Measured properties

[measured] SrCu3Ti4O12 (cubic double perovskite, Im-3, Z = 2, ceramic, X-ray diffraction): unit cell volume = 406 Å³, or 10.15 Å³ per atom
[measured] H19C6N7O4 (P-1, Z = 2, 150 K, diffraction): unit cell volume = 689.7 Å³, or 9.58 Å³ per atom
[measured] NbSe2 (P63/mmc, 6 atoms per cell, diffraction): unit cell volume = 128.7 Å³, or 21.44 Å³ per atom
[measured] ZrC (B1 (NaCl), Fm-3m, 8 atoms per cell, MC_x): unit cell volume = 103.7 Å³, or 12.96 Å³ per atom
[measured] U5Ge3 (hexagonal, P63/mcm, 16 atoms per cell): unit cell volume = 369.1 Å³, or 23.07 Å³ per atom
[measured] C10H14B2CdCl4N2O4 (P-1, Z = 1, 173 K, diffraction): unit cell volume = 413.9 Å³, or 11.19 Å³ per atom
[measured] C6H5O (P-1, 48 atoms per cell, 100 K, diffraction): unit cell volume = 459.5 Å³, or 9.57 Å³ per atom
[measured] CoAl (B2, Pm-3m, 2 atoms per cell): unit cell volume = 23.47 Å³, or 11.73 Å³ per atom
[measured] C10H17NO (P1, 29 atoms per cell, 298 K, diffraction): unit cell volume = 252.3 Å³, or 8.70 Å³ per atom
[measured] HgI2O6 (P21, Z = 2, diffraction): unit cell volume = 283 Å³, or 15.72 Å³ per atom
[measured] La3MnGaS7 (P63, Z = 2, crystal structure determination): unit cell volume = 544.4 Å³, or 22.68 Å³ per atom
[measured] C6H4O2NBr (P-1, 28 atoms per cell, 100 K, diffraction): unit cell volume = 327.5 Å³, or 11.70 Å³ per atom
[measured] ErNiSb (F-43m, 12 atoms per cell, diffraction): unit cell volume = 246.6 Å³, or 20.55 Å³ per atom
[measured] KCO2N5 (P21/c, Z = 4, 200 K, diffraction): unit cell volume = 501.8 Å³, or 13.94 Å³ per atom
[measured] CoGa (B2, Pm-3m, 2 atoms per cell): unit cell volume = 23.39 Å³, or 11.70 Å³ per atom
[measured] Ca(OH)2 (CdI2 type, P-3m1, Z = 1): unit cell volume = 54.8 Å³, or 10.96 Å³ per atom
[measured] HfGa2Fe (Pnma, 48 atoms per cell, diffraction): unit cell volume = 743.8 Å³, or 15.50 Å³ per atom
[measured] C8H6CdN4O4 (Fdd2, Z = 8, 298 K, diffraction): unit cell volume = 1851 Å³, or 10.06 Å³ per atom
[measured] TaAgS3 (Cmc21, 20 atoms per cell, diffraction): unit cell volume = 367.8 Å³, or 18.39 Å³ per atom
[measured] NaVSe2 (type II, rhombohedral, R-3m, 12 atoms per cell, hexagonal axes, T at or above 50 K transition, X-ray diffraction): unit cell volume = 246.2 Å³, or 20.51 Å³ per atom
[measured] Li4NCl (R-3m, hexagonal axes, Z = 3, powder): unit cell volume = 229.7 Å³, or 12.76 Å³ per atom
[measured] RhTe2 (pyrite, Pa-3, Z = 4, low form): unit cell volume = 267.2 Å³, or 22.27 Å³ per atom
[measured] PtS (tetragonal, P42/mmc, Z = 2): unit cell volume = 73.56 Å³, or 18.39 Å³ per atom
[measured] Cs2SO4 (Pnma, Z = 4, diffraction): unit cell volume = 553.4 Å³, or 19.76 Å³ per atom
[measured] H7C6ClO3 (P212121, 68 atoms per cell, 200 K, diffraction): unit cell volume = 665.3 Å³, or 9.78 Å³ per atom
[measured] C2O3F2 (P212121, Z = 8, diffraction): unit cell volume = 742.6 Å³, or 13.26 Å³ per atom